r2SCAN predicts that TiRuRhIn (P42/mmc) has a total magnetic moment per atom of 0.00 μ_B/atom.
r2SCAN gives KAlW2O8 (P-3m1) a total magnetic moment per atom of 0.00 μ_B/atom.
r2SCAN predicts that SrSnSiO5 (C2/c) has a total magnetic moment per atom of 0.00 μ_B/atom.
PBEsol gives V2CrB6 (P6/mmm) (remark: the magnetic order is undecided) a total magnetic moment per atom of 0.00 μ_B/atom.
r2SCAN+rVV10 gives Na2CdSe2 (P3m1) a total magnetic moment per atom of 0.00 μ_B/atom.
rev-vdW-DF2 gives AsCl5 (Pmmn) a total magnetic moment per atom of 0.00 μ_B/atom.
r2SCAN+rVV10 predicts that Cs2CdBr4 (P21/m) has a total magnetic moment per atom of 0.00 μ_B/atom.
HSEsol predicts that Li3LuO3 (P21/m) has a total magnetic moment per atom of 0.00 μ_B/atom.
r2SCAN gives UIrSn (P-62m) a total magnetic moment per atom of 0.00 μ_B/atom.
r2SCAN+rVV10 predicts that Li8Sb3 (Immm) has a total magnetic moment per atom of 0.00 μ_B/atom.
r2SCAN+rVV10 gives BaPd2Bi2 (P4/nmm) a total magnetic moment per atom of 0.00 μ_B/atom.
r2SCAN predicts that MoPt2-type VPt2 (Immm) has a total magnetic moment per atom of 0.00 μ_B/atom.
r2SCAN+D4 predicts that H2O2 (P41212) has a total magnetic moment per atom of 0.00 μ_B/atom.
r2SCAN+rVV10 gives TlHg2GaTe4 (I-42m) a total magnetic moment per atom of 0.00 μ_B/atom.
r2SCAN gives Li4TaAs3 (Ibca) a total magnetic moment per atom of 0.00 μ_B/atom.
r2SCAN gives KTa2Se4 (Imm2) a total magnetic moment per atom of 0.00 μ_B/atom.
r2SCAN+rVV10 gives Ca4Bi2O (I4/mmm) a total magnetic moment per atom of 0.00 μ_B/atom.
r2SCAN+rVV10 gives RbAuSe (Pmma) a total magnetic moment per atom of 0.00 μ_B/atom.
r2SCAN+rVV10 gives double perovskite Pb2MgTeO6 (R-3) a total magnetic moment per atom of 0.00 μ_B/atom.
PBE gives NiS2 (Pbca) a total magnetic moment per atom of 0.00 μ_B/atom.
r2SCAN predicts that K3Sb2I7Br2 (C2) has a total magnetic moment per atom of 0.00 μ_B/atom.
PBE+U predicts that FeNbBr6 (C2) (remark: the magnetic order is undecided) has a total magnetic moment per atom of 0.38 μ_B/atom.
r2SCAN+rVV10 predicts that In3Ta3O6(BO3)2 (P31m) has a total magnetic moment per atom of 0.00 μ_B/atom.
r2SCAN predicts that Ti2RhIr (P4/mmm) has a total magnetic moment per atom of 0.00 μ_B/atom.
r2SCANh gives CdHfTeO6 (P-31c) a total magnetic moment per atom of 0.00 μ_B/atom.
r2SCAN gives CaMn2Pt3 (P6/mmm) a total magnetic moment per atom of 0.00 μ_B/atom.
r2SCAN+rVV10 predicts that TiCoZnAl (F-43m) has a total magnetic moment per atom of 0.00 μ_B/atom.
HSE06 gives Cs2TiF6 (Fm-3m) a total magnetic moment per atom of 0.00 μ_B/atom.
LDA gives Mn5Si3C (P63/mcm) (remark: the magnetic order is undecided) a total magnetic moment per atom of 0.05 μ_B/atom.
r2SCAN predicts that Li2SnF6 (P-31m) has a total magnetic moment per atom of 0.00 μ_B/atom.
PBEsol gives BiAsO3 (P41) a total magnetic moment per atom of 0.00 μ_B/atom.
r2SCAN+rVV10 predicts that CrSb2 (Pnnm) has a total magnetic moment per atom of 0.00 μ_B/atom. Experimentally, CrSb2 (I4/mcm) has a saturation moment per atom of 0.4 μB (saturation moment).